Crystal	Space group	Case	expt.	Functional	Remark	Result
Na₄MnN₃	C2/c	-	-	r2SCAN shifted to the HSE06 gap	-	refractive index along the c axis at 589 nm 1.83; refractive index n along [010] at λ = 589 nm 2.22; index of refraction for 589 nm light polarized perpendicular to the bc-plane 2.26
NbCu₂Al	Fm3̄m	-	-	HSE06 hybrid DFT	-	mean atomic volume 14.0 A^3/atom
PtIr₇N₁₆(111̄) surface	P1	-	-	r2SCAN meta-GGA	-	surface energy 0.98 J/m²
chalcopyrite CuGaTe₂	I4̄2d	conduction electrons	-	r2SCAN with spin–orbit coupling	The undoped crystal's own electrons and holes change the coefficient by 10 μV/K or more up to 10¹⁸ per cm³ at 900 K, and the second set's often at heavier doping and lower temperature too. Those values hang on the gap, and on giving electrons and holes the same relaxation time. r2SCAN usually makes a gap too narrow. HSE06 gives these bands a gap of 1.18 eV	thermoelectric power (TEP) at 600 K with doping of 1e+18 per cubic centimetre -472 μV K⁻¹; thermoelectric power (TEP) at 600 K with doping of 1e+19 per cubic centimetre -302 μV K⁻¹; thermoelectric power (TEP) at 600 K with doping of 1e+20 per cubic centimetre -176 μV K⁻¹; thermoelectric power (TEP) at 600 K with doping of 1e+21 per cubic centimetre -78 μV K⁻¹
Ca2N	R-3m	-	-	r2SCAN meta-GGA	-	E_f -0.90 eV/atom
C13H11N3OS	P-1	-	-	r2SCAN+rVV10	-	energy above hull (E_hull) 256 meV atom⁻¹; cohesive energy E_c 5.07 eV/atom; mass density 1.43 g/cm3
La₅PtSb₂	Pbam	-	-	r2SCAN+rVV10	-	Im ε_inter at ħω = 0.5 eV 83; Im ε_inter at ħω = 0.75 eV 61; Im ε_inter at ħω = 1 eV 29; Im ε_inter at ħω = 1.25 eV 19; Im ε_inter at ħω = 1.5 eV 14; Im ε_inter at ħω = 2 eV 11
La₅Ru₃Zn₂	I2₁3	-	-	r2SCAN meta-GGA	-	shear modulus 19.1 GPa; E-modulus 52.7 GPa; Poisson's ratio ν 0.38; mass density 7.83 g/cm3; bulk modulus 73.3 GPa; universal anisotropy 0.40
amorphous B39H33C28 at 1.824 g/cm³	-	-	-	r2SCAN with HSE06's shift	a learned potential made the glass; this method failed a lab check: refractive index	refractive index at 633 nm 2.474
Hf₃NbC₂Si₂	P3̄m1	P3̄m1 atomic arrangement with 17% mixed pairs	-	PET-MAD-S 1.6 (machine-learned potential)	-	E_f -0.81 eV/atom
Mg₃₀CdZnO₃₂	P4/mmm	-	-	r2SCAN meta-GGA	-	E_f -2.86 eV/atom
In₃Se	Cmmm	-	-	r2SCAN+rVV10	-	density of electronic states at ε_F 0.38 per eV per atom
LiAuNpTe3	Cmcm	-	-	r2SCAN+rVV10	-	net spin moment 0.00 μ_B/atom
NaSbO2F2	P21/c	-	-	r2SCAN meta-GGA	-	mean Bader charge on sodium atoms 0.91 e; mean Bader charge on antimony atoms 3.21 e; mean Bader charge on oxygen atoms -1.28 e; mean Bader charge on fluorine atoms -0.78 e
Li₂IrO₃	P1̄	-	Li2IrO3 (C2/m): bulk modulus 106 GPa (single crystal, synchrotron single-crystal XRD to 3.8 GPa)	r2SCAN meta-GGA	-	bulk modulus 130 GPa
ZnIn	P6₃/mmc	-	-	r2SCAN meta-GGA	-	shortest Zn–Zn distance 2.53 angstrom; distance between the nearest zinc and indium atoms 2.83 angstrom
MgZn₆Te₇	R3m	-	-	HSE06 hybrid DFT	-	theoretical lowest direct bandgap 2.274 eV
ZrW4Mo5	P4/mmm	-	-	r2SCAN meta-GGA	-	stiffness coefficient c11 476 GPa; stiffness coefficient c12 155 GPa; stiffness coefficient c13 153 GPa; stiffness coefficient c33 429 GPa; stiffness coefficient c44 103 GPa; stiffness coefficient c66 106 GPa
BaCu2O2	I41/amd	-	-	CAM-B3LYP	-	theoretical width of the largest electronic gap close to E_F 5.657 eV; theoretical electronic gap between occupied and empty levels 5.657 eV
NiAu₂F₈	P2₁/c	-	-	r2SCAN+U	-	root-mean-square displacement of Ni along one axis at 0 K 0.043 angstrom; root-mean-square displacement of Au along one axis at 0 K 0.034 angstrom; root-mean-square displacement of F along one axis at 0 K 0.066 angstrom
WTa₂S₄Se₂	P6̄m2	-	-	r2SCAN+D3(BJ)	-	DOS within ~0.2 eV of E_F 0.568 states/eV per atom
CaAuCd₃	I4mm	-	-	r2SCAN meta-GGA	-	mean atomic volume 23.9 A^3/atom
MgCdTeSe	R3m	-	-	r2SCAN shifted to the HSE06 gap with spin–orbit coupling	-	n_∞ 2.40; clamped-ion dielectric permittivity ε(∞) 5.78; refractive index at 589 nm 2.61; zero-frequency electronic birefringence Δn(0) 0.001; birefringence value (Δn) at λ = 589 nm 0.021; direct absorption onset at α = 1 μm⁻¹ 1.89 eV
Mg5NiPt6	Immm	-	-	r2SCAN meta-GGA	-	Ni 3d partial density of states at the Fermi level per eV per Ni atom 1.11; Pt 5d partial density of states at the Fermi level per eV per Pt atom 0.22
SrTeO3	P21/c	at 300 K	-	r2SCAN meta-GGA	-	lattice thermal conductivity along the a axis 1.6 W/(m·K); lattice thermal conductivity along the b axis 2.2 W/(m·K); κ_L,c 2.1 W/(m·K)
Cd₄BeS₅	I4̄	-	-	r2SCAN meta-GGA	-	peak electromechanical coupling k² of the shear thickness mode 2.7 %; maximum effective transverse piezoelectric coefficient e_31,f 0.29 C/m²; (e_31,f²/ε)_max 1.0 GPa
C₁₀H₁₀S₈	P1̄	-	-	r2SCAN+rVV10	-	energy spacing of the two uppermost valence bands 0.10 eV
Y₄RuPt	C2/c	-	-	r2SCAN meta-GGA	-	reflectivity at 450 nm 48 %; reflectivity at 550 nm 47 %; reflectivity at 633 nm 48 %; reflectivity at 650 nm 49 %
BaAcAlTe₄	P2₁/m	-	-	r2SCAN+rVV10	-	Te 5s electron count per atom (filled states) 1.7; occupied Te 5s band center relative to the valence band maximum -10.68 eV; Te 5p electron count per atom (filled states) 4.7; occupied Te 5p band center relative to the valence band maximum -2.14 eV
Ga3Al5	Cmmm	-	-	r2SCAN meta-GGA	-	unscreened free-electron (Drude) plasma energy 11.91 eV; unscreened plasma energy (minimum over polarisation directions) 11.81 eV; lowest-energy plasmon 14.94 eV; −ε_1/ε_2 at 633 nm 2.6; α_s (opaque sample) 8 %; fraction of daylight transmitted by a 10-nm-thick film 7 %
CoSn(BO₃)₂	R3̄	-	saturation moment per atom 0.213 μB (powder, in a saturating field, 1.8 K, saturation magnetization in fields up to 14 T)	r2SCAN+U	the magnetic order is undecided	maximum local magnetic moment 2.66 Bohr magnetons; magnetisation μ_0M 0.36 T; energy of the lowest non-ferromagnetic order relative to the ferromagnetic state 0.0 meV per magnetic atom
Mo₃SSe₄Te	Cm	(100) plane strained biaxially by -3.6%, remaining dimensions unchanged	-	r2SCAN+D3(BJ)	-	lowest zone-centre optic mode frequency (negative when imaginary) 92.54 cm^-1